Calculated properties

[r2SCAN+rVV10] CsSiHTeSe (space group Cm, no. 8): energy offset between the first and second valence bands = 0.77 eV
[r2SCAN+U shifted to the HSE06 gap] CsMn(PO4)2 (space group C2/m, no. 12): calculated absorption onset energy minus bandgap = 0.00 eV, absorption threshold for vertical transitions at α = 10 μm⁻¹ = 0.34 eV, linear absorption coefficient (direct transitions, 589 nm) = 3.5 per μm, maximum theoretical PV efficiency for a 0.5-micrometer-thick absorber (direct absorption only) = 3.9 %
[r2SCAN+U] SrNp4O12 (space group C2/m, no. 12): calculated band gap Eg = 1.39 eV
[r2SCAN] WPd6Au (space group P4/mmm, no. 123): (Vxx − Vyy)/Vzz at the W site = 0.00
[AM05] InGaBi2 (space group P3m1, no. 156) (remark: doubtful: it includes the strain energy of another functional's geometry): ΔEf = 0.05 eV per atom
[r2SCAN+rVV10] YCuS2(100) with a Sb2S3(101) overlayer: ideal work of separation (W_sep) = 0.38 J m-2, shortest nearest-neighbour distance across the interface = 2.44 Å, interfacial dipole = -0.04 eV
[PET-MAD-S 1.6 (machine-learned potential)] HfCdZn4 (space group P4/mmm): ΔEf = -0.08 eV per atom
[r2SCAN+rVV10] Rb2PtI6 (space group Fm-3m, no. 225): E above hull = 0.0 meV/atom, cohesive energy = 2.74 eV per atom, density = 5.36 g/cc, formation enthalpy with spin-orbit coupling = -0.893 eV per atom
[r2SCAN+rVV10 with HSE06 band edges] ZrSi2(010)/Ca3BN3(110) contact (remark: this method failed a lab check: a barrier's change between two metals on one substrate): Ec − EF at the interface = -0.03 eV, EF − Ev at the interface = 1.32 eV
[r2SCAN] Ca2Au3ZnSn4 (space group P-4m2, no. 115): average partial charge on calcium by Bader partitioning = 1.46 e, average partial charge on gold by Bader partitioning = -1.12 e, average partial charge on zinc by Bader partitioning = 0.10 e, average partial charge on tin by Bader partitioning = 0.08 e
[HSE06] Hf2V (space group P4/nmm): calculated band gap Eg = 0.00 eV
[r2SCAN+rVV10] RbKMg2Bi2 (space group P4mm, no. 99): ΔEf = -0.62 eV per atom
[r2SCAN+U] Sr2YFe2GaO7 (space group Cc, no. 9): energy separation to the next valence band of the same spin = 0.00 eV
[r2SCAN with HSE06 band edges] MgZn3O4 (space group Pmn2_1, no. 31), N dopant on an O site (N_{O}), 2a site at (0, 0.17, 0.62) (remark: further charges may be stable): spectral width of the emission at T = 300 K (h⁺ capture, initial q = -1) = 0.47 eV
[r2SCAN+rVV10 with HSE06 band edges] BaMgTe2 (space group Pnma), K on Ba's site, in the growth that favours it most (remark: further charges may be stable): defect formation energy at the valence band maximum (q = 0) = 0.14 eV, defect formation energy at the valence band maximum (q = -1) = 0.64 eV
[r2SCAN] Ba5Ti2N6 (space group P-1, no. 2): electron effective mass = 1.10 m_e
[r2SCAN+U] CoIrO3 (space group R3c): net spin moment = 0.80 μB per atom
[HSE06] HfTaAsP (space group P-6m2): calculated band gap Eg = 0.00 eV
[HSE06] beta-Ga2O3, Ca–Li defect pair (Ca_{Ga}–Li_{i}): binding energy for Fermi level at the host's own trapped hole's level (isolated defects minus complex) = 0.10 eV, binding energy for Fermi level in the middle of the gap (isolated defects minus complex) = 0.58 eV, binding energy for Fermi level at the conduction band minimum (isolated defects minus complex) = 0.58 eV, binding energy for neutral pair from neutral constituents (isolated defects minus complex) = 4.00 eV
[HSE06+D3] LuNi2B2C (space group I4/mmm, no. 139): C33 = 301 GPa, C44 = 69.2 GPa, C66 = 153 GPa; vs measured: C33 306.8 GPa (77 K, ultrasonic phase method), C44 59.7 GPa (77 K, ultrasonic phase method), C66 157.1 GPa (77 K, ultrasonic phase method)
[SG4] La3Bi2Se (space group Immm, no. 71): ΔEf = -1.35 eV per atom
[r2SCAN] SrCa2 (space group Immm, no. 71): C44 = 14.4 GPa, C55 = 3.7 GPa, C66 = 15.2 GPa
[r2SCAN+rVV10] (SeBr3)(IBr2) (space group P-1, no. 2): nearest-neighbour Se–Br distance = 2.34 Å, nearest-neighbour I–Br distance = 2.71 Å
[r2SCAN] Zr5Fe4Zn (space group P4/mmm): principal EFG component Vzz at the Zn site = 0.10 ×10²¹ V/m², (Vxx − Vyy)/Vzz at the Zn site = 0.00, unsigned quadrupole coupling constant (QCC) of Zn = 0.290 MHz, highest-frequency Zn NQR line = 0.087 MHz
[r2SCAN] Ge2SeS (space group Pmc2_1, no. 26): fixed-lattice el-ph contribution to dE_g/dT at 300 K = -0.29 meV/K, zero-point vibrational correction to the bandgap without lattice expansion = -64 meV, fixed-lattice el-ph ΔEg(300 K) including ZPR = -121 meV
[HSE06] Cu2MoSe4 (space group P-42m): calculated 1L band gap = 1.65 eV
[r2SCAN] inverse Heusler Fe2CoGe: pressure coefficient of the highest-frequency mode = 2.5 cm-1/GPa, mode Grüneisen parameter of the highest-frequency phonon = 1.67, minimum phonon Gruneisen parameter with a low-frequency cutoff of 50 cm-1 = 1.67, B0 = 182 GPa
[r2SCAN] PdAg2 (space group C2/m, no. 12): ρ × λ (worst axis) = 12.5 ×10⁻¹⁶ Ω m²
[r2SCAN+rVV10 with HSE06 band edges] Ti(10-11)/tetragonal BaTiO3(100) contact (remark: this method failed a lab check: a barrier's change between two metals on one substrate): Ec − EF at the interface = 0.04 eV, EF − Ev at the interface = 3.25 eV
[HSE06] m-HfO2, Zr–vacancy defect pair (Zr_{Hf}–V_{Hf}) (remark: the host may rearrange around Zr_Hf–v_Hf(+1); a lower state of Zr_Hf–v_Hf(+1) may be missing; v_Hf(+1) can rearrange into a lower defect; the host may rearrange around v_Hf(+1); a lower state of v_Hf(+1) may be missing): binding energy for Zr_{Hf}⁰ + V_{Hf}⁺ -> (Zr_{Hf}–V_{Hf})⁺ (isolated defects minus complex) = 0.03 eV
[r2SCAN] Mo4W5 (space group P-3m1, no. 164), shear strain of +3% between the [1-100] and [0001] directions: average nearest-neighbour interatomic distance = 2.725 Å, shortest Mo nearest-neighbour distance = 2.724 Å, longest Mo–X distance (X = first-shell neighbor) = 2.766 Å
[r2SCAN+U] BaAcMnO4 (space group I4mm, no. 107): plasma frequency ωp = 1.96 eV, root mean square (RMS) electron velocity on the Fermi surface = 4.19 ×10⁵ m/s, figure of merit ρ0λ = 58.7 ×10⁻¹⁶ Ω m², minimum plasma energy ħω_p = 0.42 eV, ωp,max = 2.38 eV, ρλ along the most favorable axis = 40.0 ×10⁻¹⁶ Ω m²